crystal  symmetry  case  method  remark  result  experiment
HgB2C8N8  P-3m1  -  r2SCAN+D3(BJ)  -  C33 31.57 GPa; C44 5.18 GPa; Poisson's ratio (Voigt–Reuss–Hill average) 0.351  -
Ba2ScHfO6  Fm-3m, cubic  -  PET-OMAD-S (machine-learned potential)  -  longitudinal wave velocity of the polycrystalline aggregate 5.923 km s⁻¹; isotropic aggregate V_S 3.354 km s⁻¹; Θ_D (elastic) 457.1 K  -
ordered CdSe0.5S0.5  P-4m2, tetragonal  S vacancy defect  DD-RSH-CAM  -  E(2+/0) - E_VBM 1.62 eV; E_CBM - E(2+/0) 0.65 eV  -
La2Rh  R-3m, rhombohedral  -  DFT (PBEsol)  doubtful: it relaxed to a cell whose proportions differ from the given one's by over 8%  ΔE_f -0.49 eV per atom  -
WMo2Te2Se4  P3m1  -  r2SCAN+rVV10  without LO-TO splitting  maximum zone-center phonon frequency (no LO-TO splitting) 347 cm-1  -
Ra3AlO5  I4/mcm, tetragonal  -  r2SCAN meta-GGA  -  3p orbital population per Al atom (occupied states) 0.7; centre of gravity of the occupied Al 3p states with respect to the Fermi energy -2.53 eV; 2p orbital population per O atom (occupied states) 5.3; centre of gravity of the occupied O 2p states with respect to the Fermi energy -1.38 eV  -
ScMg4Pd15  P4/mmm, tetragonal  -  r2SCAN meta-GGA  -  mean Bader basin volume V_Bader of Sc 9.8 Å^3; mean Bader basin volume V_Bader of Mg 5.4 Å^3; mean Bader basin volume V_Bader of Pd 18.3 Å^3  -
BaSbAsO6  P312, trigonal  -  r2SCAN shifted to the HSE06 gap  -  n(E ⊥ c) at 589 nm 1.83; refractive index along the c axis at 589 nm 1.80  -
SrGeN2  C2/c  at 600 K  r2SCAN meta-GGA  -  wavenumber below which modes carry 50% of the heat in a polycrystal with 100 nm grains 93 cm-1; wavenumber below which modes carry 90% of the heat in a polycrystal with 100 nm grains 317 cm-1  -
Rb2In2As2O  C2/m, monoclinic  -  r2SCAN+rVV10  -  root-mean-square displacement of Rb along one axis at 298 K 0.137 Å; root-mean-square displacement of In along one axis at 298 K 0.104 Å; root-mean-square displacement of As along one axis at 298 K 0.109 Å; root-mean-square displacement of O along one axis at 298 K 0.149 Å  -
Mg6TiSe8  Fm-3m, cubic  -  DFT (PBEsol)  -  m_h* (harmonic average over directions) 0.423 m₀; 50th-percentile optical transition energy 4.402 eV; Voigt–Reuss–Hill shear modulus 35.13 GPa; E_VRH 87.30 GPa; C11 108.8 GPa  -
ScCu2Si3  C2/m  -  r2SCAN meta-GGA  -  orbital-resolved DOS at E_F for Sc 3d (eV⁻¹ per Sc atom) 0.46; orbital-resolved DOS at E_F for Cu 3d (eV⁻¹ per Cu atom) 0.084; orbital-resolved DOS at E_F for Si 3p (eV⁻¹ per Si atom) 0.17  -
Na2MgSiO4  Pna21, orthorhombic  -  r2SCAN meta-GGA  -  maximum phonon wavenumber 1006 cm-1; maximum ω_LO(Γ) 1006 cm-1; first moment of the normalized phonon density of states 406 cm-1; T_D derived from the average phonon frequency 779 K; largest frequency gap in the phonon band structure 236 cm-1; E_ZPE 75.5 meV atom⁻¹  -
CaLa2MgN  P4/mmm  -  r2SCAN+rVV10  -  bulk modulus K 55 GPa  -
Ag2In2SiSe6  Cc, monoclinic  Pb replacing In (site 1 of 2), 1 in 8  BEEF-vdW  doubtful: the moment doesn't fit the electron count, so bands are partly filled on this k-mesh  calculated max. energy gap near E_F 0.490 eV; calculated energy gap between occupied and unoccupied states 0.000 eV  undoped Ag2In2SiSe6 (Cc): band gap = 1.76 eV (100 K, optical absorption edge)
Sn3Te4  C2/m  -  r2SCAN+rVV10  -  bulk modulus K 33 GPa  -